Ag$_{2}$CdSiSSe$_{3}$ in Cm, (010) facet, 12.2 Å thick film by HISS -> calculated band-gap energy 2.36 eV
CsInCl$_{3}$ in I4/m, geometry from r2SCAN plus rVV10 nonlocal correlation by LC-ωPBE -> calculated lowest direct bandgap 7.27 eV [expt.: optical gap 3.0 eV (charge-ordered distorted double perovskite, 300 K, optical absorbance)]
RhSi (rhodium monosilicide) in P2$_{1}$/c by MACE-MPA-0 (a learned potential that was trained on PBE), at its own relaxed structure and not DFT's -> cell volume per atom 13.4 Å^3/atom [expt.: volume 13.04 Å³/atom (diffraction)]
Cd$_{2}$AuGaTe$_{4}$ in I$\bar{4}$2m, temperature: 600, bands: hse06, carriers: holes, doping: 19 by perturbation theory (r²SCAN) -> AMSET input high-frequency relative permittivity 10.6
AgCuHgF6 in P42nm by r2SCAN -> net spin moment 0.22 Bohr magnetons per atom
Cs$_{2}$AgBaBr$_{5}$ in Cmc2$_{1}$ by r²SCAN+rVV10 -> ΔE$_{f}$ -1.83 eV per atom
ordered Hg$_{0.5}$Zn$_{0.5}$Se in R3m by r²SCAN+rVV10 -> rigidity modulus 19 GPa, Young's modulus 51 GPa
SrMgCr(PO4)2 in P-1, at 600 K by r²SCAN+U -> lattice heat conductivity 1.3 W/m-K, lattice thermal conductivity without isotope scattering 1.3 W/m-K, lattice thermal conductivity including grain-boundary scattering (100 nm grains) 1.2 W/m-K, phonon thermal diffusivity D$_{ph}$ 0.42 mm²/s, C$_{V}$/V 3.06 MJ/(m³ K), heat-capacity-weighted anharmonic linewidth-to-frequency ratio in percent 7.5
langasite-type calcium tantalum gallium silicate by r2SCAN -> mean phonon frequency ⟨ω⟩ for Ca atoms 188 cm⁻¹, mean phonon frequency ⟨ω⟩ for Ga atoms 249 cm⁻¹, mean phonon frequency ⟨ω⟩ for Ta atoms 174 cm⁻¹, mean phonon frequency ⟨ω⟩ for Si atoms 587 cm⁻¹, mean phonon frequency ⟨ω⟩ for O atoms 478 cm⁻¹
Cs3V2Br9 in P63/mmc by r²SCAN+U+rVV10 -> vibrational Helmholtz free energy at 50 K 18 meV/atom, vibrational Helmholtz free energy at 100 K 10 meV/atom, vibrational Helmholtz free energy at 200 K -21 meV/atom, vibrational Helmholtz free energy at 298 K -64 meV/atom, vibrational Helmholtz free energy at 600 K -240 meV/atom, vibrational Helmholtz free energy at 1000 K -532 meV/atom
K$_{2}$B$_{2}$S$_{7}$ in C2/c by r2SCAN -> ε$_{∞}$ 3.88, ionic permittivity 2.16, refractive index n 1.97, birefringence 0.446, normal-incidence reflectivity from ε$_{∞}$ 0.107, high-frequency polarizability α$_{∞}$ 29.6 Å³ per formula unit
InAl$_{3}$AsSb$_{3}$ in Cm by HSE06 -> a-axis lattice constant 14.37 Å, b lattice parameter 4.339 Å, unit-cell parameter c 7.527 Å, mass density 4.570 g/cm3, average nearest-neighbor distance 2.599 Å, conventional-cell β 100.0 deg
HfZrTiPd$_{4}$P$_{4}$ in Pm by r2SCAN -> density of states at the Fermi level 0.12 per eV per atom
1T-nickel ditelluride in P$\bar{3}$m1 by revPBE+D3 (remark: D3 may have made this false) -> net spin moment 0.00 Bohr magnetons per atom
V$_{3}$Co$_{3}$Pt$_{2}$ in Pmmm by r2SCAN -> average atomic basin volume of vanadium from Bader analysis 9.8 Å^3, average atomic basin volume of cobalt from Bader analysis 11.7 Å^3, average atomic basin volume of platinum from Bader analysis 19.0 Å^3
Cu$_{2}$BeSiS$_{4}$ in I$\bar{4}$2m by r2SCAN -> mean force-constant self-term for Cu 78 N/m, mean force-constant self-term for Be 111 N/m, mean force-constant self-term for Si 274 N/m, mean force-constant self-term for S 184 N/m
V$_{6}$O$_{5}$F$_{19}$ in P1 by r²SCAN+U+rVV10 -> first-neighbor distance r(V–O) 1.60 Å, first-neighbor distance r(V–F) 1.73 Å
HfIrRhNi in Pmmm by r2SCAN -> electron-phonon resistivity at 300 K 14.5 μΩ cm
Ga$_{2}$VO$_{4}$ in Imma by r²SCAN+U+rVV10 -> maximum on-site magnetic moment 2.14 Bohr magnetons, saturation magnetization 0.00 T, Fermi-level spin polarization magnitude 0.00 %, magnetic energy difference ΔE = E$_{other}$ − E$_{FM}$ (lowest-energy other order) -123 meV per magnetic atom
HfRuIrIn in F$\bar{4}$3m by PET-OMAD-S (machine-learned potential) -> ΔE$_{f}$ -0.58 eV per atom
ScZrNi$_{4}$In$_{2}$ in P$\bar{6}$m2 by r2SCAN -> (ρλ)_max (worst transport axis) 14.0 ×10⁻¹⁶ Ω m²
SrO–SiO$_{2}$–MgO glass (48 mol% SrO, 35 mol% SiO$_{2}$, 17 mol% MgO) by r2SCAN (remark: a learned potential made the glass) -> E$_{form}$ -3.120 eV per atom
Pb$_{2}$OBrF in Cmme by r2SCAN -> ΔE$_{f}$ -1.69 eV per atom
CsPdCl$_{3}$ in Ibam by r²SCAN + SOC (remark: The undoped crystal's own electrons and holes change the coefficient by 10 μV/K or more up to 10¹⁸ per cm³ at 900 K, and the second set's often at heavier doping and lower temperature too. Those values hang on the gap, and on giving electrons and holes the same relaxation time. r2SCAN usually makes a gap too narrow. HSE06 gives these bands a gap of 3.05 eV; The holes are so heavy that they may hop rather than move in bands, which the calculation assumes) -> intrinsic S$_{aa}$(900 K) -830 μV/K, intrinsic Seebeck coefficient along the b axis at 900 K -842 μV/K